Calculated properties

Q: What does r²SCAN give for orthorhombic Pt3K2Te4 in Fmmm, no. 69?
A: The density is 7.036 g/cm³, the mean distance to the nearest neighbour is 2.835 Å, the lattice constant a is 6.614 Å, the lattice constant b is 12.50 Å, the lattice constant c is 13.40 Å and the mean distance from the K site to its 15 nearest neighbours is 3.895 Å.

Q: What does r²SCAN give for tetragonal In2TiMg in P4/mmm, no. 123?
A: The interband ε2 (3 eV) is 21 and the interband ε2 (5 eV) is 9.2.

Q: What does LDA give for orthorhombic ZnCdBeSe3 in Imm2, no. 44?
A: The volume is 21.6 Å³ per atom.

Task: estimate the r2SCAN with HSE06 band edges result for the H interstitial in cordierite (Al4Mg2Si5O18) (in the growth that favours it most).
Answer: formation energy with Fermi level at valence band top (charge +1) -1.90 eV, formation energy with Fermi level at valence band top (charge 0) 2.96 eV and formation energy with Fermi level at valence band top (charge -1) 7.42 eV

Task: estimate the r2SCAN+rVV10 result for a-Hf13.1Al12.8Zr9.6O64.5 (remark: a learned potential made the glass).
Answer: density 6.492 g/cm³, Young's modulus 144.823 GPa, mean coordination of the cations 5.863, mean bond length 2.031 Å and formation energy -3.537 eV/atom

Q: What does RPA+ on r2SCAN's orbitals give for V_{F} migration in rocksalt rubidium fluoride (charge state +1)?
A: The migration barrier (one hop, over the shortest distance, 3.99 Å) is 0.65 eV.

Task: estimate the r2SCAN+U+rVV10 result for monoclinic Cu3O2AsF6 in C2/m, no. 12.
Answer: formation energy -1.54 eV per atom

Q: What does r2SCAN+U give for monoclinic Fe2CdTl3F9 in C2, no. 5?
A: The Neel temperature is 30 K, the mean field temperature is 56 K, the Curie Weiss temperature is -68 K, the magnon bandwidth is 6.9 meV and the fastest magnon speed is 2.6 km/s.

Task: estimate the HSE06 result for tetragonal AlZn2KO4 in I-42m, no. 121.
Answer: volume 12.6 Å³ per atom

Q: What does r2SCAN with spin–orbit coupling give for tetragonal AlHg2AgS4 in I-42m, no. 121 (remark: The undoped crystal's own electrons and holes change the coefficient by 10 μV/K or more up to 10¹⁹ per cm³ at 900 K, and the second set's often at heavier doping and lower temperature too. Those values, of which some even have their sign reversed, hang on the gap, and on giving electrons and holes the same relaxation time. r2SCAN usually makes a gap too narrow. HSE06 gives these bands a gap of 1.55 eV)?
A: The undoped Seebeck coefficient (a, 600 K) is -525 μV/K, the undoped Seebeck coefficient (a, 900 K) is -342 μV/K, the undoped Seebeck coefficient (c, 600 K) is -597 μV/K and the undoped Seebeck coefficient (c, 900 K) is -394 μV/K.

Q: What does PBEsol+SOC give for Ti2Co4IrPt in P4/mmm (1 + 1 superlattice)?
A: The density of states within about 0.4 eV of the Fermi level is 1.095 states/eV per atom.

Q: What does GGA-PBEsol give for rhombohedral Al4GaN5 in R3m, no. 160?
A: The static dielectric constant is 8.9.

Q: What does PET-OMat-S+D3(BJ) (machine-learned potential) give for triclinic PdSe6I2 in P-1, no. 2 (remark: doubtful: it relaxed to a cell whose proportions differ from the given one's by over 8%)?
A: The bulk modulus is 23 GPa.

Task: estimate the r²SCAN result for tetragonal AlTiRu2 in P4/mmm, no. 123.
Answer: unscreened plasma energy of free electrons 5.14 eV, least unscreened plasma energy over polarisations 4.55 eV, lowest plasmon 19.10 eV, sunlight absorbed by an opaque piece 47 %, daylight through a 10 nm film 18 % and width of hyperbolic range 0.00 eV

Q: What does r²SCAN give for orthorhombic PtRhMoTa in Pmmm, no. 47?
A: The nearest neighbours (Rh–Pt) is 2.77 Å and the nearest neighbours (Ta–Mo) is 2.77 Å.

When Sr2CuInO3S (P4/nmm) is measured, the band gap is 2.29 eV (powder, diffuse reflectance).
Task: estimate the LDA+U result for Sr2CuInO3S in P4/nmm.
Answer: calculated band gap 1.31 eV

Q: What does PBEsol+DMFT give for tetragonal Al5Pd4Co(110) in P4/mmm, no. 123 (4.2 Å film)?
A: The largest lasting moment of a d shell in the paramagnet is 0.511 μB, the largest instantaneous moment of a d shell is 1.441 μB and the mass enhancement of the quasiparticles is 1.424.

Task: estimate the BEEF-vdW result for tetragonal BiCa4Te2Br in I4/mmm, no. 139 (remark: doubtful).
Answer: hole mass (harmonic mean over directions) 0.489 m_e

Q: What does r²SCAN give for tetragonal PtPdFe2(111) in P4/mmm, no. 123?
A: The work function is 4.62 eV.

Task: estimate the HSE06+D3(BJ) result for hexagonal SiS2 (silicon disulfide) in P6_322, no. 182.
Answer: calculated smallest direct gap 2.828 eV

Task: estimate the r²SCAN result for Fe3Co5 in Fmmm.
Answer: formation energy -0.11 eV per atom

Task: estimate the r²SCAN result for triclinic HgK in P-1, no. 2.
Answer: absorption of a small sphere in water (400 to 700 nm) 42 μm²/μm³ and absorption of a small sphere in water (700 to 1350 nm) 12 μm²/μm³

Task: estimate the r²SCAN result for monoclinic Nb3Se4 in C2/m, no. 12.
Answer: largest spin moment within a sphere 1.08 μB

Task: estimate the r²SCAN result for C15 TaV2 in Fd-3m (-3% uniaxial strain along [110], other dimensions held).
Answer: lowest optical phonon at the zone centre (negative if imaginary) 163.6 cm⁻¹